First-principles data

With r2SCANh, we obtain for sylvanite (AgAuTe4) a G (polycrystalline average) of 18.8 GPa, an isotropic modulus of elasticity E of 47.2 GPa, a Poisson's ratio (polycrystalline average) of 0.254, an elastic tensor component C11 of 61.3 GPa, an elastic tensor component C12 of 23.3 GPa and an elastic tensor component C13 of 23.0 GPa.
With HSEsol, we obtain for orthorhombic zinc monoantimonide a G (polycrystalline average) of 36.7 GPa, an isotropic modulus of elasticity E of 91.4 GPa, a Poisson's ratio (polycrystalline average) of 0.244, an elastic tensor component C11 of 108 GPa, an elastic tensor component C12 of 35.1 GPa and an elastic tensor component C13 of 34.7 GPa. Measurements on it find a shear modulus of 30.6 GPa (polycrystal, 295 K, from ultrasonic speeds and density), a Young's modulus of 80.6 GPa (single crystal, 300 K, Hill average of ultrasonic elastic constants) and a Poisson's ratio of 0.253 (single crystal, 300 K, Hill average of ultrasonic elastic constants).